Simulation summary

Crystal; Space group; System; measured; Method; Remark; Result
PbHgMg₄Se₄Te₂; Cm, #8; +3% biaxial strain in the (010) plane, other dimensions held; -; DD-RSH-CAM; -; calculated smallest direct gap 2.222 eV
beta-BeO; -; at 10 GPa; BeO (wurtzite, P63mc) at ambient pressure: band gap 10.59 eV; HSEsol; -; calculated band gap 9.36 eV
TaLuSe₄; P2/c, #13; -2% uniaxial strain along [010]; -; PET-OMat-S (machine-learned potential); -; lowest optical phonon at the zone centre (negative if imaginary) 44.02 cm⁻¹
Mg2HgTe3; Cc; -; -; DFT-HSE06; -; "calculated least direct gap 2.01 eV; calculated band gap with spin-orbit coupling 1.73 eV"
Mn₃Ag₂O₈; C2/m, #12; -; -; r²SCAN+U; -; "states at the Fermi level per eV per atom of its element (Ag 4d) 0.48; states at the Fermi level per eV per atom of its element (Mn 3d) 0.073; states at the Fermi level per eV per atom of its element (O 2p) 0.18"
TaAsP; P2/c, #13; -; -; DFT-r2SCAN; -; "density 9.331 g/cm³; mean distance to the nearest neighbour 2.516 Å; lattice constant a 7.663 Å; lattice constant b 6.726 Å; lattice constant c 9.115 Å; β of the conventional cell 119.6 °"
Ru₂Ag₂O₇; C2/m, #12; -; -; r²SCAN and HSE06; -; "electronic permittivity 8.02; ionic permittivity 4.04; refractive index 2.83; birefringence 0.762; reflectance below the gap 0.229; electronic polarisability 28.3 Å³ per formula unit"
Ir₂WTa; Pmmm, #47; -; -; DFT-r2SCAN; -; states at the Fermi level 0.60 per eV per atom
CdNaKO₂; C2/c, #15; -; -; DFT-r2SCAN; -; "energy above hull 1 meV/atom; cohesive energy 3.06 eV/atom; density 4.00 g/cm³"
GaInHf₄C₂; P6̄m2, #187; -; -; DFT-PBEsol; -; "lowest optical phonon at the zone centre (negative if imaginary) 49.91 cm⁻¹; resistivity from phonons at 300 K (in the basal plane) 10.68 μΩ cm; resistivity from phonons at 300 K (along c) 69.24 μΩ cm; electron-phonon coupling constant λ 0.201; electrons' mean free path at 300 K 12.76 nm"
spinel In₂CdS₄; -; -; smallest direct gap 2.5 eV (300 K, reflectivity), band gap 2.35 eV (single crystal, room-temperature optical absorption); DFT-HSE06; -; "calculated least direct gap 2.34 eV; calculated band gap with spin-orbit coupling 2.21 eV"
AgVS₂O₈; R3̄, #148; -; -; r²SCAN+U; -; "effective density of valence states at 300 K 4.7e+20 per cm³; distance to the next valence band of its spin 0.12 eV; distance to the valence top of the other spin 0.81 eV"
cubic cadmium sulfide (110)/copper indium diselenide (101) stack, coincidence cell 2; -; -; "the interface of CdS with CuInSe2: conduction band offset 0 eV (in size, film, Cu-poor polycrystalline CuInSe2, chemical-bath CdS, S/Se intermixed interface, inverse photoemission and photoemission); the interface of CdS with CuInSe2 (chalcopyrite): valence band offset 0.8 eV (in size, single crystal, (011) face, 298 K, CdS deposited at room temperature, non-reactive interface, photoelectron spectroscopy)"; r²SCAN+rVV10 with HSE06 band edges; -; "valence offset (film less substrate) -0.988 eV; conduction offset (film less substrate) 0.381 eV"
AgYSrS₃; Pnma, #62; -; -; DFT-r2SCAN; -; "nearest neighbours (Ag–S) 2.52 Å; nearest neighbours (Y–S) 2.72 Å; nearest neighbours (Sr–S) 3.00 Å"
Cs₄H₃F; I4/mmm, #139; -; -; DFT-r2SCAN; -; volume 30.7 Å³ per atom
(010) InSi₂P surface; Pmn2₁, #31; -; -; r²SCAN+rVV10; -; surface ionization energy 4.76 eV
USc₃S₆; P2₁/m, #11; -; -; DFT-r2SCAN; -; calculated band gap 0.36 eV
Zn₃Ir₂RhZr₃; P6̄2m, #189; -; -; DFT-r2SCAN; -; "elastic constant (C11) 240 GPa; elastic constant (C12) 155 GPa; elastic constant (C13) 135 GPa; elastic constant (C33) 167 GPa; elastic constant (C44) 70.9 GPa"
C₁₄H₁₃N₃O₃S; P2₁, #4; -; -; r²SCAN+rVV10; -; "electrons per atom (filled shells, N 2p) 4.1; band centre from the valence band top (filled shells, N 2p) -4.53 eV; electrons per atom (filled shells, S 3p) 1.7; band centre from the valence band top (filled shells, S 3p) -6.97 eV"
Mg₂La₃; I4/mmm, #139; -; -; DFT-r2SCAN; -; resistivity times mean free path along worst axis 111 ×10⁻¹⁶ Ω m²
ZrSe₂O₆; P3̄m1, #164; -; -; HSE06+D3; doubtful: it relaxed to a cell whose proportions differ from the given one's by over 8%; volume 17.1 Å³ per atom
InCoSb; F4̄3m, #216; -; -; DFT-r2SCAN; -; calculated band gap 0.00 eV
Sc₂O; -; (101)-oriented film, about 12 Å thick, with Ga for the outermost Sc; -; DFT-r2SCAN; -; density of states within about 0.2 eV of the Fermi level 0.585 states/eV per atom
C₆H₄F₃N; P2₁2₁2₁, #19; -; -; DFT-HSE06; -; "calculated least direct gap 4.70 eV; calculated band gap with spin-orbit coupling 4.68 eV"